{"formula": "NiPdGaF6", "sg": "#15", "xc": "r2SCAN+U", "shear modulus [GPa]": 17.1, "Young's modulus [GPa]": 46.5, "Poisson ratio": 0.36, "density [g/cm³]": 4.83, "hydrostatic bulk modulus [GPa]": 48.3, "universal anisotropy index": 1.4}
{"formula": "MgBeZn2Se4", "sg": "#160", "xc": "DFT-PBEsol", "lowest optical phonon at the zone centre (negative if imaginary) [cm⁻¹]": 41.08, "mean electronic relative permittivity": 6.371, "long-wavelength refractive index (mean over directions)": 2.524}
{"formula": "rock-salt InSe", "sg": "#225", "xc": "r2SCAN-L", "density of states within about 0.2 eV of the Fermi level [states/eV per atom]": 0.523, "mean Fermi velocity [10⁵ m/s]": 7.797}
{"formula": "AgInSiS4", "sg": "#82", "xc": "DFT-r2SCAN", "rms displacement along one axis at 298 K (Ag) [Å]": 0.165, "rms displacement along one axis at 298 K (In) [Å]": 0.117, "rms displacement along one axis at 298 K (Si) [Å]": 0.107, "rms displacement along one axis at 298 K (S) [Å]": 0.125}
{"formula": "In2AlGaN3P", "sg": "#8", "xc": "PET-MAD-S 1.6 (machine-learned potential)", "energy of formation [eV per atom]": -0.39}
{"formula": "TaNbW2B2", "sg": "#6", "xc": "PBEsol+DMFT", "theoretical band gap [eV]": 0.00}
{"formula": "Ag2Ga2SeSTe2", "sg": "#5", "xc": "WC", "energy of formation [eV per atom]": -0.31}
{"formula": "ordered In3Se1.5S2.5", "sg": "#160", "case": "lead on the indium site (next to 4 S), on 1 of 12 sublattice sites", "xc": "r2SCAN+SOC", "density of states within about 0.4 eV of the Fermi level [states/eV per atom]": 0.281}
{"formula": "(101)-oriented YIn6 surface", "sg": "#125", "case": "7.7-Å-thick slab", "xc": "DFT-HSE06", "work function [eV]": 4.19}
{"formula": "film of fcc Pd(100) on hexagonal Si3N4(10-10)", "xc": "r2SCAN+rVV10", "remark": "this method failed a lab check: work of separation", "work of separation [J/m²]": 2.68}
{"formula": "CaCuSi", "sg": "#194", "xc": "DFT-r2SCAN", "unscreened plasma energy of free electrons [eV]": 5.17, "least unscreened plasma energy over polarisations [eV]": 2.12, "lowest plasmon [eV]": 3.38, "width of clear window above plasmon [eV]": 0.00, "plasmonic quality −ε1/ε2 at 633 nm": 0.74, "sunlight absorbed by an opaque piece [%]": 39}
{"formula": "LaYPt10", "sg": "#47", "xc": "DFT-r2SCAN", "field gradient Vzz (La) [×10²¹ V/m²]": 14.3, "field gradient's asymmetry (La)": 0.01, "quadrupole coupling size (La) [MHz]": 71.1, "highest NQR line (La) [MHz]": 15.2, "field gradient Vzz (Y) [×10²¹ V/m²]": 10.3, "field gradient's asymmetry (Y)": 0.03}
{"formula": "Eu2OsH6", "sg": "#225", "xc": "DFT-r2SCAN", "mean Bader basin volume (Eu) [Å³]": 19.5, "mean Bader basin volume (Os) [Å³]": 18.1, "mean Bader basin volume (H) [Å³]": 8.1}
{"formula": "(001)-oriented HfTiCu surface", "sg": "#129", "case": "10.6-Å-thick slab", "xc": "v2-sregTM", "work function [eV]": 4.16}
{"formula": "Ba4PtAu", "sg": "P4/mmm", "xc": "DFT-r2SCAN", "resistivity times mean free path along worst axis [×10⁻¹⁶ Ω m²]": 30.1}
{"formula": "TlCa2PuBr8", "sg": "#10", "xc": "r2SCAN+U", "field gradient Vzz (Tl) [×10²¹ V/m²]": 4.76, "field gradient's asymmetry (Tl)": 0.79, "field gradient Vzz (Ca) [×10²¹ V/m²]": -0.92, "field gradient's asymmetry (Ca)": 0.75, "quadrupole coupling size (Ca) [MHz]": 0.909, "highest NQR line (Ca) [MHz]": 0.183}
{"formula": "Mg2Co3Ga", "sg": "#194", "xc": "DFT-r2SCAN", "states at the Fermi level [per eV per atom]": 0.32}
{"formula": "GaAl2N3", "sg": "I-4m2", "case": "-4.5% uniaxial strain along [001], other dimensions held", "xc": "PBE0", "theoretical smallest direct gap [eV]": 5.668, "measured": "GaAl2N3 (alloy, P63mc): band gap 4.87 eV (film, optical transmittance and reflectance)"}
{"formula": "Rb2Y3BO4N2", "sg": "#166", "xc": "an estimate of Ce³⁺'s light (PBEsol ΔSCF and a learned potential's force constants)", "estimated Stokes shift of Ce³⁺ [eV]": 0.25, "estimated width of each of Ce³⁺'s two emission bands at 300 K [meV]": 217}
{"formula": "Ba2Ca", "sg": "#166", "xc": "DFT-r2SCAN", "elastic constant (C11) [GPa]": 14.2, "elastic constant (C12) [GPa]": 11.6, "elastic constant (C13) [GPa]": 2.7, "elastic constant (C33) [GPa]": 25.0, "elastic constant (C44) [GPa]": 5.1, "elastic constant (C14) [GPa]": -0.6}
{"formula": "Hf3Ti2Pt3", "sg": "#193", "xc": "DFT-r2SCAN", "electrons per atom (filled shells, Hf 5d)": 3.0, "band centre from the Fermi level (filled shells, Hf 5d) [eV]": -2.40, "electrons per atom (filled shells, Ti 3d)": 2.9, "band centre from the Fermi level (filled shells, Ti 3d) [eV]": -1.78, "electrons per atom (filled shells, Pt 5d)": 8.8, "band centre from the Fermi level (filled shells, Pt 5d) [eV]": -4.29}
{"formula": "LaP", "sg": "#194", "xc": "r2SCAN+rVV10", "wavelength (dip in reflectance) [nm]": 690, "reflectance (dip in reflectance) [%]": 31}
{"formula": "Sr2Ru4Si2AsP", "sg": "#38", "xc": "mBEEF", "volume [Å³ per atom]": 18.3}
{"formula": "BiO2", "sg": "#15", "xc": "DFT-r2SCAN", "distance to the next valence band [eV]": 0.07}